Computed values

Formula & Symmetry & System & Functional & Remark & Result & lab value \\
\hline
VCr$_2$P$_3$ & P6$_3$/mmc, hexagonal & - & r²SCAN & - & shear modulus 94 GPa; Young's modulus E 221 GPa & - \\
ScGaAl2N4 & P4mm & - & GGA-PBEsol & without LO-TO splitting & highest Γ-point phonon frequency 741 cm-1 & - \\
RbPd$_4$H$_3$ & P4/mmm, tetragonal & - & GGA-PBEsol & - & atomic volume 14.7 Å3/atom & - \\
L1₂-ordered Pt$_3$Ag & - & - & r²SCAN & - & resistivity ρ at 300 K 8.7 micro-ohm cm & - \\
Cu$_3$Sn & P6$_3$/mmc, hexagonal & neutral vacant copper site ($\mathrm{Vac_{Cu}}$), 24-atom supercell, Sn-rich conditions & GGA-PBEsol & - & formation energy E$_f$ 0.45 eV & - \\
Nd$_2$MgMo$_2$O$_{10}$ & P2$_1$/c, monoclinic & - & r²SCAN+rVV10 & 4f levels left out & calculated E$_g$ (direct) 1.78 eV & - \\
ScS & P6$_3$/mmc, hexagonal & - & GGA-PBEsol & - & resistivity ρ at 300 K 26.6 micro-ohm cm & ScS (Fm-3m): resistivity 20 μΩ cm (300 K) \\
KMnF$_4$ & R$\bar{3}$, rhombohedral & - & r²SCAN & - & density 3.12 g/cm3; decomposition energy (negative if stable) 28 meV/atom; cohesive energy (E$_{coh}$) 4.23 eV per atom & - \\
hcp Ag & P6$_3$/mmc, hexagonal & (0001) plane strained biaxially by +1%, remaining dimensions unchanged & r²SCAN & - & frequency of the lowest Γ-point optical mode (negative values denote imaginary frequencies) 67.51 cm-1 & - \\
SrAlSi & P$\bar{6}$m2, hexagonal & - & r²SCAN, for the best-conducting or the mean polarisation & - & interband onset energy (interband ε₂ = 1, best-conducting or average polarisation) 0.80 eV; ħω_p of the lowest plasmon (most conductive polarisation or polarisation average) 12.64 eV & - \\
PdAu$_2$In$_3$ & P3m1, trigonal & - & GGA-PBE & doubtful & N(E) within ~0.2 eV of E$_F$ 0.312 states/eV per atom & - \\
BaPdGe & P213 & - & r²SCAN+rVV10 & - & formation energy -0.82 eV per atom & - \\